Q: What does rVV10 give for BaPdZn₂Si (space group I4mm) (strained +3% in shear between [110] and [001])?
A: The calculated band gap is 0.00 eV.

Q: What does HSE06 give for InS (space group Pnnm) (+1.5% uniaxial strain along [100])?
A: The calculated smallest direct gap is 2.691 eV, the hole mass (harmonic mean over directions) is 0.728 m_e, the energy relative to the unstrained cell is 0.058 meV/atom and the uniaxial stress, positive in tension is 0.164 GPa.
As measured, unstrained InS (orthorhombic, Pnnm) has a smallest direct gap of 2.58 eV (single crystal, 10 K, optical absorption).

Q: What does r2SCAN give for V2Ru5Ir (space group Cm)?
A: The permittivity at 633 nm (ε1) is 5.7 and the permittivity at 633 nm (ε2) is 48.

Task: estimate the r2SCAN+rVV10 result for CdSn5Br12 (space group C2/m).
Answer: volume 32.9 Å³/atom